DFT results

Task: estimate the r²SCAN+rVV10 result for monoclinic AgCsF₅ (#4).
Answer: maximum local magnetic moment 0.35 Bohr magnetons and Js 0.00 T

Task: estimate the r²SCAN+U+rVV10 result for monoclinic Cl₃Co₂I (#5).
Answer: maximum local magnetic moment 2.55 Bohr magnetons, Js 0.00 T and energetic preference for ferromagnetism over the lowest-lying alternative ordering -25 meV per magnetic atom

Task: estimate the DFT-r2SCAN result for monoclinic CaO₆RhSr₂ (#14).
Answer: maximum local magnetic moment 1.27 Bohr magnetons, Js 0.00 T and energetic preference for ferromagnetism over the lowest-lying alternative ordering -26 meV per magnetic atom

Task: estimate the DFT-r2SCAN result for rhombohedral Co₂Fe₃Ir₃ (#166).
Answer: maximum local magnetic moment 3.29 Bohr magnetons, Js 1.84 T, magnitude of the spin polarisation P at the Fermi energy 70 % and energetic preference for ferromagnetism over the lowest-lying alternative ordering 47 meV per magnetic atom

Task: estimate the DFT-PBEsol result for Ca2O3(BrO3)3 (P1).
Answer: maximum local magnetic moment 0.28 Bohr magnetons

When MnGeO3 (orthopyroxene (enstatite type), Pbca) is measured, the ordered moment is 4.04 μB (for Mn, 4.2 K, second Mn sublattice, neutron diffraction).
Q: What does DFT-r2SCAN give for manganese metagermanate perovskite?
A: The maximum local magnetic moment is 4.14 Bohr magnetons, the Js is 0.00 T and the energetic preference for ferromagnetism over the lowest-lying alternative ordering is -29 meV per magnetic atom.

Task: estimate the DFT-r2SCAN result for monoclinic Mn₂NiO₆Ra (#12) (remark: the magnetic order is undecided).
Answer: maximum local magnetic moment 2.53 Bohr magnetons, Js 0.34 T and energetic preference for ferromagnetism over the lowest-lying alternative ordering -30 meV per magnetic atom

Measurements on MnF3 (monoclinic, C2/c) find an ordered moment of 4 μB (for Mn, neutron diffraction).
Q: What does r²SCAN+U give for monoclinic manganic fluoride (#12)?
A: The maximum local magnetic moment is 3.35 Bohr magnetons, the Js is 0.87 T and the energetic preference for ferromagnetism over the lowest-lying alternative ordering is 18 meV per magnetic atom.

Q: What does r²SCAN+rVV10 give for trigonal BiNaNi₂O₆ (#149)?
A: The maximum local magnetic moment is 1.56 Bohr magnetons, the Js is 0.00 T and the energetic preference for ferromagnetism over the lowest-lying alternative ordering is -4 meV per magnetic atom.

Task: estimate the DFT-r2SCAN result for tetragonal CsNp₂O₇ (#129) (remark: the magnetic order is undecided).
Answer: maximum local magnetic moment 0.88 Bohr magnetons and Js 0.06 T

As measured, NaMnO2 (C2/m) has an ordered moment of 2.92 μB (for Mn).
Q: What does r²SCAN+U give for monoclinic sodium manganese(III) oxide (#8)?
A: The maximum local magnetic moment is 3.32 Bohr magnetons, the Js is 0.00 T and the energetic preference for ferromagnetism over the lowest-lying alternative ordering is -50 meV per magnetic atom.

When KFeO2 (Pbca) is measured, the ordered moment is 3.91 μB (for Fe, neutron powder diffraction).
Q: What does DFT-r2SCAN give for KFeO2 (I-42d)?
A: The maximum local magnetic moment is 3.50 Bohr magnetons, the Js is 0.00 T and the energetic preference for ferromagnetism over the lowest-lying alternative ordering is -441 meV per magnetic atom.

Q: What does r²SCAN+U give for orthorhombic HMn₂O₄ (#46)?
A: The maximum local magnetic moment is 3.30 Bohr magnetons, the Js is 0.00 T and the energetic preference for ferromagnetism over the lowest-lying alternative ordering is -16 meV per magnetic atom.

Q: What does DFT-r2SCAN give for rhombohedral CaMo₆S₆Se₂ (#148) (remark: the magnetic order is undecided)?
A: The maximum local magnetic moment is 0.12 Bohr magnetons, the Js is 0.05 T, the magnitude of the spin polarisation P at the Fermi energy is 15 % and the energetic preference for ferromagnetism over the lowest-lying alternative ordering is 1 meV per magnetic atom.

Task: estimate the r²SCAN+U result for TiVF6 (R-3).
Answer: maximum local magnetic moment 2.11 Bohr magnetons, Js 0.32 T and energetic preference for ferromagnetism over the lowest-lying alternative ordering 8.3 meV per magnetic atom

Task: estimate the DFT-r2SCAN result for orthorhombic F₅Li₃Pd (#63).
Answer: maximum local magnetic moment 1.24 Bohr magnetons, Js 0.00 T and energetic preference for ferromagnetism over the lowest-lying alternative ordering -221 meV per magnetic atom

Task: estimate the DFT-r2SCAN result for triclinic AlCu₄F₁₅K₄ (#2).
Answer: maximum local magnetic moment 0.73 Bohr magnetons, Js 0.00 T and energetic preference for ferromagnetism over the lowest-lying alternative ordering -46 meV per magnetic atom

In the lab, MnWO4 (P2/c) shows an ordered moment of 4.42 μB (for Mn).
Q: What does r²SCAN+U give for MnWO4 (P2/c)?
A: The maximum local magnetic moment is 4.18 Bohr magnetons, the Js is 0.00 T and the energetic preference for ferromagnetism over the lowest-lying alternative ordering is -6 meV per magnetic atom.

Task: estimate the r²SCAN+U result for triclinic AlCoF₆ (#2).
Answer: maximum local magnetic moment 3.19 Bohr magnetons, Js 0.00 T and energetic preference for ferromagnetism over the lowest-lying alternative ordering -2 meV per magnetic atom

Task: estimate the r²SCAN+rVV10 result for trigonal Mn₄S₅Zn (#156).
Answer: maximum local magnetic moment 4.10 Bohr magnetons, Js 0.00 T and energetic preference for ferromagnetism over the lowest-lying alternative ordering -192 meV per magnetic atom

Q: What does DFT-PBE give for orthorhombic As₄Li₉V (#35)?
A: The maximum local magnetic moment is 1.70 Bohr magnetons, the Js is 0.10 T, the magnitude of the spin polarisation P at the Fermi energy is 100 % and the energetic preference for ferromagnetism over the lowest-lying alternative ordering is 38 meV per magnetic atom.

Task: estimate the DFT-r2SCAN result for orthorhombic FeNa₂O₅P (#60).
Answer: maximum local magnetic moment 3.62 Bohr magnetons, Js 0.00 T and energetic preference for ferromagnetism over the lowest-lying alternative ordering -202.3 meV per magnetic atom

Task: estimate the r²SCAN+U result for triclinic AlF₆W (#2).
Answer: maximum local magnetic moment 1.34 Bohr magnetons and Js 0.00 T

Q: What does DFT-r2SCAN give for rhombohedral CaFe₂O₆Sr (#155)?
A: The maximum local magnetic moment is 3.16 Bohr magnetons, the Js is 0.83 T, the magnitude of the spin polarisation P at the Fermi energy is 3 % and the energetic preference for ferromagnetism over the lowest-lying alternative ordering is 11 meV per magnetic atom.